First-principles data

According to r2SCAN, Ag2O3 (silver(III) oxide) in No. 43 has a cell length a of 10.51 angstrom, a cell parameter along the b axis of 12.92 angstrom and a lattice parameter c of 3.681 angstrom. Experimentally, Ag2O3 (Fdd2) has a = 10.49, b = 12.869, c = 3.664 Å (diffraction, on the paper's own axes).

According to r2SCAN, Ga2Al3P5 in R3m has a cell length a of 3.867 angstrom, a lattice parameter c of 47.35 angstrom, a mass density of 3.049 g/cm^3, an average nearest-neighbor distance ⟨dNN⟩ of 2.366 angstrom, a shortest Ga nearest-neighbour distance of 2.359 angstrom and a longest Ga bond length in the first coordination shell of 2.368 angstrom.

According to r2SCAN, HfMoSi in No. 189 has a cell length a of 7.026 angstrom, a lattice parameter c of 3.453 angstrom, a mass density of 10.21 g/cm^3, an average nearest-neighbor distance ⟨dNN⟩ of 2.622 angstrom and an average distance d_avg from Hf to the 11 nearest atoms of 2.888 angstrom.

At the MS2 level, Ni3Sn-type Mg3Cd shows a cell length a of 6.235 angstrom and a lattice parameter c of 5.049 angstrom. In experiments on Mg3Cd (P63/mmc), a = 6.26, c = 5.07 Å (DO19).

At the r2SCAN level, Cu3AsS4 in Fmm2 shows a cell length a of 7.434 angstrom, a cell parameter along the b axis of 7.436 angstrom, a lattice parameter c of 10.47 angstrom, a mass density of 4.518 g/cm^3 and an average nearest-neighbor distance ⟨dNN⟩ of 2.264 angstrom. Experimentally, Cu3AsS4 (orthorhombic, Pmn21) has a density of 4.37 g/cm³ (experimental).

According to r2SCAN, Ni substituting for Rh in W2RhCo in I4/mmm (1 in 8) has a cell length a of 3.785 angstrom, a lattice parameter c of 7.644 angstrom, a ⟨d⟩ from the doped site to its 12 NNs of 2.659 angstrom and a change in cell volume per atom of -0.700 %.

According to r2SCAN, pyrite-type lead dioxide has a cell length a of 5.367 angstrom, a mass density of 10.28 g/cm^3, an average nearest-neighbor distance ⟨dNN⟩ of 2.191 angstrom, a shortest O nearest-neighbour distance of 2.191 angstrom and a longest O bond length in the first coordination shell of 2.191 angstrom. Measurements on PbO2 (β, P42/mnm) find a density of 9.375 g/cm³ (single crystal).

According to HSE06, B-type scandium oxide has a cell length a of 13.23 angstrom, a cell parameter along the b axis of 3.189 angstrom, a lattice parameter c of 7.982 angstrom, a mass density of 4.151 g/cm^3, an average nearest-neighbor distance ⟨dNN⟩ of 2.068 angstrom and a β angle of the conventional unit cell of 100.6 degrees. In experiments on Sc2O3 (C2/m), the density is 4.163 g/cm³ (monoclinic).